Calculated properties

When FeNi3 (I4/mmm) is calculated with DFT (r2SCAN), the average volume per atom is 10.8 Å3/atom. In experiments on FeNi3 (Pm-3m), the volume is 11.14 Å³/atom (diffraction).
When hexagonal HfNi6Zn (#187) is calculated with SevenNet-l3i5 (machine-learned potential), the average volume per atom is 12.1 Å3/atom.
We ran DFT (r2SCAN) on monoclinic Pt6Cu5In (#10) and found that its average volume per atom is 14.1 Å3/atom.
We ran MACE-MPA-0 (machine-learned potential) on tetragonal Ba2ZrNbO6 (#123) (1/1 SL) and found that its average volume per atom is 14.9 Å3/atom.
We ran AM05 on rhombohedral ordered Cd0.8Hg0.2Se (#160) (at 8 gigapascals) and found that its average volume per atom is 25.7 Å3/atom.
When alpha-Zn3P2 (P42/nmc) is calculated with SCAN, the average volume per atom is 18.1 Å3/atom. Experimentally, Zn3P2 (P42/nmc) has a volume of 18.59 Å³/atom (diffraction).
We ran DFT (PBEsol) on Ca2Co4B4ON (Cmmm) (-1.2% uniaxial strain along [100]) and found that its average volume per atom is 10.0 Å3/atom.
We ran DFT (PBEsol) on ferroelectric sodium nitrite and found that its average volume per atom is 13.3 Å3/atom. In the lab, it shows a volume of 13.00 Å³/atom (30 K, diffraction).
When tetragonal Y6In3O2 (#139) is calculated with DFT (r2SCAN), the average volume per atom is 24.6 Å3/atom.
When rhombohedral V2WFe3Co6 (#160) is calculated with DFT (PBE), the average volume per atom is 11.4 Å3/atom.
When Pd5SnSe2 (I4/mmm) (+1.5% biaxial strain in the (001) plane) is calculated with HSE06+D3(BJ), the average volume per atom is 16.8 Å3/atom.
We ran PET-OMat-S (machine-learned potential) on rhombohedral Sc4Pt3Ga (#166) and found that its average volume per atom is 18.3 Å3/atom.